PBEsol+DMFT gives NiAuSn (F-43m) an electronic heat capacity coefficient γ of 8.481 mJ/(mol K²).

PBEsol+DMFT predicts that Fe5CrSi2 (I4/mmm, tetragonal) has an electronic heat capacity coefficient γ of 44.144 mJ/(mol K²).

r2SCAN predicts that Pd8SbTe2 (C2/m, monoclinic) has an energy above hull of 29 meV/atom, a cohesive energy of 3.95 eV/atom, a states at Fermi level of 0.42 per eV per atom, an unenhanced Sommerfeld coefficient of 10.9 mJ/(mol K²), a density of 10.7 g/cm³ and a formation energy with spin-orbit coupling of -0.312 eV/atom.

r²SCAN+rVV10 predicts that SmNaTe2 (R-3m, rhombohedral) has a vibrational entropy (50 K) of 29.6 J/(mol K), a vibrational entropy (100 K) of 76.8 J/(mol K), a vibrational entropy (200 K) of 138.8 J/(mol K), a vibrational entropy (298 K) of 177.2 J/(mol K), a vibrational entropy (600 K) of 246.4 J/(mol K) and a vibrational entropy (1000 K) of 296.8 J/(mol K).

r2SCAN predicts that GdCa2O3 (P-3m1, trigonal) has an energy above hull of 73 meV/atom, a cohesive energy of 5.89 eV/atom, a states at Fermi level of 0.17 per eV per atom, an unenhanced Sommerfeld coefficient of 2.40 mJ/(mol K²) and a density of 5.65 g/cm³.

r2SCAN gives GaIn3IrSr (Pmma, orthorhombic) an energy above hull of 67 meV/atom, a cohesive energy of 3.63 eV/atom, a states at Fermi level of 0.20 per eV per atom, an unenhanced Sommerfeld coefficient of 2.82 mJ/(mol K²), a density of 8.29 g/cm³ and a formation energy with spin-orbit coupling of -0.472 eV/atom.

PBEsol+DMFT predicts that TiGeAs (P4/nmm, tetragonal) has an electronic heat capacity coefficient γ of 2.925 mJ/(mol K²).

PBEsol+DMFT predicts that GaMgNiRu (F-43m, cubic) (in the RuNiZnGa lattice) has an electronic heat capacity coefficient γ of 4.240 mJ/(mol K²).

r²SCAN+rVV10, harmonic, at constant volume gives TaHS2 (R3m) a harmonic heat capacity at 298 K by r2SCAN of 68.4 J/(mol K).

r2SCAN gives Cu7Pt (Fm-3m, cubic) an energy above hull of 0.0 meV/atom, a cohesive energy of 4.21 eV/atom, a states at Fermi level of 0.24 per eV per atom, an unenhanced Sommerfeld coefficient of 4.56 mJ/(mol K²), a density of 11.04 g/cm³ and a formation energy with spin-orbit coupling of -0.085 eV/atom.

r2SCAN gives Sn4Pt3PdSr2 (P-4m2, tetragonal) an energy above hull of 0.0 meV/atom, a cohesive energy of 4.62 eV/atom, a states at Fermi level of 0.43 per eV per atom, an unenhanced Sommerfeld coefficient of 10.0 mJ/(mol K²), a density of 9.61 g/cm³ and a formation energy with spin-orbit coupling of -0.821 eV/atom.

r2SCAN predicts that Ag3Pt2Pd3 (Immm, orthorhombic) has an energy above hull of 42 meV/atom, a cohesive energy of 4.06 eV/atom, a states at Fermi level of 0.68 per eV per atom, an unenhanced Sommerfeld coefficient of 12.88 mJ/(mol K²), a density of 13.6 g/cm³ and a formation energy with spin-orbit coupling of -0.026 eV/atom.

In the lab, BN (F-43m) shows a linear thermal expansion coefficient of 4.9 10⁻⁶/K (cubic (cBN), 298 to 1273 K) and a heat capacity of 15.96 J/(mol K) (300 K, handbook value). In the lab, BN (phase not stated) shows a standard entropy of 14.8 J/(mol K) (298 K). PET-OMAD-S (machine-learned potential) predicts that BN (F-43m, cubic) has a mean linear thermal expansion coefficient at 300 K of 1.801 10⁻⁶/K, a mean Grüneisen parameter at 300 K of 0.814, a heat capacity at constant pressure at 300 K of 17.076 J/(mol K) and an entropy at 298.15 K of 7.190 J/(mol K).

PBEsol+DMFT predicts that NiCoFe2Ge8 (Immm, orthorhombic) has an electronic heat capacity coefficient γ of 27.61 mJ/(mol K²).

r2SCAN gives AlGaZn4 (F-43m, cubic) an energy above hull of 140 meV/atom, a cohesive energy of 1.91 eV/atom, a states at Fermi level of 0.33 per eV per atom, an unenhanced Sommerfeld coefficient of 4.62 mJ/(mol K²) and a density of 6.34 g/cm³.

r2SCAN gives RhNi2Hf3 (Cmmm, orthorhombic) an energy above hull of 92 meV/atom, a cohesive energy of 6.20 eV/atom, a states at Fermi level of 0.64 per eV per atom, an unenhanced Sommerfeld coefficient of 9.12 mJ/(mol K²), a density of 12.83 g/cm³ and a formation energy with spin-orbit coupling of -0.566 eV/atom.